Ce2YbPdPt2Sn3 (Amm2) by DFT-r2SCAN => energy above hull 0.0 meV/atom, cohesive energy 4.96 eV/atom, states at Fermi level 1.06 per eV per atom, unenhanced Sommerfeld coefficient 22.50 mJ/(mol K²), density 10.65 g/cm³, formation energy with spin-orbit coupling -1.035 eV/atom
monoclinic HfO₂ (P2₁/c) by DFT-r2SCAN => vibrational entropy (50 K) 3.3 J/(mol K), vibrational entropy (100 K) 13.2 J/(mol K), vibrational entropy (200 K) 36.0 J/(mol K), vibrational entropy (298 K) 56.1 J/(mol K), vibrational entropy (600 K) 100.8 J/(mol K), vibrational entropy (1000 K) 137.1 J/(mol K) [observed: standard entropy = 14.18 cal/(mol K) (monoclinic, 298 K)]
KTaO₃ (potassium tantalum oxide) (R3̄) by PET-OMAD-S (machine-learned potential) => lowest optical phonon at the zone centre (negative if imaginary) 87.82 cm⁻¹, mean linear thermal expansion coefficient at 300 K 13.43 10⁻⁶/K, mean Grüneisen parameter at 300 K 1.205, heat capacity at constant pressure at 300 K 99.65 J/(mol K), entropy at 298.15 K 118.20 J/(mol K) [observed: KTaO3 (Pm-3m): linear thermal expansion coefficient = 6.8 10⁻⁶/K (single crystal), heat capacity = 100 J/(mol K) (powder, 303.15 K, differential scanning calorimetry); KTaO3 (perovskite, Pm-3m): Grüneisen parameter = 1.3 (single crystal, 298 K)]
HfZrNb4 (F-43m) by DFT-r2SCAN => energy above hull 63 meV/atom, cohesive energy 6.24 eV/atom, states at Fermi level 1.82 per eV per atom, unenhanced Sommerfeld coefficient 25.74 mJ/(mol K²), density 8.89 g/cm³, formation energy with spin-orbit coupling 0.055 eV/atom
Ni-Rh-Pt compound Ni₃RhPt₄ (I4/mmm) by DFT-r2SCAN => energy above hull 17 meV/atom, cohesive energy 5.36 eV/atom, states at Fermi level 1.16 per eV per atom, unenhanced Sommerfeld coefficient 21.84 mJ/(mol K²), density 16.25 g/cm³, formation energy with spin-orbit coupling -0.092 eV/atom
amorphous In78Ga17Sn5 oxide by r2SCAN+rVV10 (remark: a learned potential made the glass) => vibrational entropy at 300 K 2.63 k_B per atom, zero-point energy 62.0 meV/atom
Ba₂AlTaO₆ (barium aluminum tantalum oxide) (Fm3̄m) by DFT-r2SCAN => mean linear thermal expansion coefficient at 300 K 8.232 10⁻⁶/K, mean Grüneisen parameter at 300 K 1.717, heat capacity at constant pressure at 300 K 199.3 J/(mol K), entropy at 298.15 K 199.4 J/(mol K)
La-Ni-Cu compound La₃NiCu (C2/m) by DFT-r2SCAN => energy above hull 47 meV/atom, cohesive energy 4.22 eV/atom, states at Fermi level 0.95 per eV per atom, unenhanced Sommerfeld coefficient 11.25 mJ/(mol K²), density 6.61 g/cm³
TaV₂C₂ (tantalum vanadium carbide) (R3̄m) by r2SCAN, harmonic => ratio of the lowest phonon gap's upper edge to its lower (1 if there is no gap) by r2SCAN 1.79, zero-point energy by r2SCAN 72.5 meV per atom, vibrational entropy at 298 K by r2SCAN 87.0 J/(mol K)
Ag-Au-Zn compound Ag₂Au₄Zn (Cmmm) by DFT-r2SCAN => energy above hull 60 meV/atom, cohesive energy 3.05 eV/atom, states at Fermi level 0.26 per eV per atom, unenhanced Sommerfeld coefficient 4.34 mJ/(mol K²), density 14.73 g/cm³, formation energy with spin-orbit coupling -0.063 eV/atom
NiAl₂Si (nickel aluminum silicide) (Pnma) by DFT-r2SCAN => energy above hull 113 meV/atom, cohesive energy 4.42 eV/atom, states at Fermi level 0.23 per eV per atom, unenhanced Sommerfeld coefficient 2.16 mJ/(mol K²), density 4.21 g/cm³
YZnSi (P63/mmc) by DFT-r2SCAN => energy above hull 8 meV/atom, cohesive energy 4.14 eV/atom, states at Fermi level 0.44 per eV per atom, unenhanced Sommerfeld coefficient 3.12 mJ/(mol K²), density 5.17 g/cm³
Ca3Rh2H (C2/c) by DFT-r2SCAN => energy above hull 1 meV/atom, cohesive energy 3.70 eV/atom, states at Fermi level 0.22 per eV per atom, unenhanced Sommerfeld coefficient 3.06 mJ/(mol K²), density 4.55 g/cm³
NaAg₃O₂ (sodium silver oxide) (Ibam) by r2SCAN, harmonic => vibrational entropy at 298 K by r2SCAN 198.0 J/(mol K), highest phonon at Γ without the LO shift by r2SCAN 502 cm⁻¹, most imaginary phonon (negative, or 0 if there is none) by r2SCAN 0 cm⁻¹, lowest optical phonon at Γ (negative if imaginary) by r2SCAN 23 cm⁻¹, mean phonon frequency by r2SCAN 223 cm⁻¹, zero-point energy by r2SCAN 41.4 meV per atom
NaHoSe₂ (sodium holmium selenide) (R3̄m) by r2SCAN+rVV10 => isochoric heat capacity (50 K) 36.8 J/(mol K), isochoric heat capacity (100 K) 73.2 J/(mol K), isochoric heat capacity (200 K) 92.0 J/(mol K), isochoric heat capacity (298 K) 96.0 J/(mol K), isochoric heat capacity (600 K) 98.8 J/(mol K), isochoric heat capacity (1000 K) 99.6 J/(mol K)
Sc₅InGe₂ (scandium indium germanide) (I4/mcm) by DFT-r2SCAN => energy above hull 43 meV/atom, cohesive energy 4.52 eV/atom, states at Fermi level 0.50 per eV per atom, unenhanced Sommerfeld coefficient 9.36 mJ/(mol K²), density 4.67 g/cm³
Zr₃PdPt₂In₂Ga (Amm2) by DFT-r2SCAN => energy above hull 1 meV/atom, cohesive energy 5.37 eV/atom, states at Fermi level 0.26 per eV per atom, unenhanced Sommerfeld coefficient 5.49 mJ/(mol K²), density 10.47 g/cm³, formation energy with spin-orbit coupling -0.903 eV/atom
Ca-Mg-Ga compound CaMg₃Ga₂ (Immm) by DFT-r2SCAN => energy above hull 17 meV/atom, cohesive energy 2.43 eV/atom, states at Fermi level 0.29 per eV per atom, unenhanced Sommerfeld coefficient 4.14 mJ/(mol K²), density 3.11 g/cm³
Rb2Cu(H2P2O7)2·2H2O (P-1) by DFT-r2SCAN => vibrational entropy (50 K) 68 J/(mol K), vibrational entropy (100 K) 180 J/(mol K), vibrational entropy (200 K) 369 J/(mol K), vibrational entropy (298 K) 524 J/(mol K), vibrational entropy (600 K) 884 J/(mol K), vibrational entropy (1000 K) 1206 J/(mol K)
Ta-Pd compound TaPd (P4/nmm), under uniaxial strain of -1.6% in the [100] direction by PBEsol+DMFT => electronic heat capacity coefficient γ 2.518 mJ/(mol K²)
Ba₃In₂O₆ (barium indium oxide) (I4/mmm) by a learned potential, quasi-harmonic to first order, at constant pressure, without any electrons' part, on a structure that the potential relaxed and DFT didn't => heat capacity at constant pressure at 300 K by a learned potential 242 J/(mol K)
La₂Ir₃NiP₄ (lanthanum iridium nickel phosphide) (P4̄m2) by PBEsol+DMFT => electronic heat capacity coefficient γ 14.02 mJ/(mol K²)
SrRh₂O₆ (strontium rhodium oxide) (P3̄1m), (112̄0) facet, 7.8 Å thick by PBEsol+DMFT => electronic heat capacity coefficient γ 20.421 mJ/(mol K²)
Ru-Ag-Ni compound Ru₃AgNi₂ (P3m1) by PBEsol+DMFT => electronic heat capacity coefficient γ 22.752 mJ/(mol K²)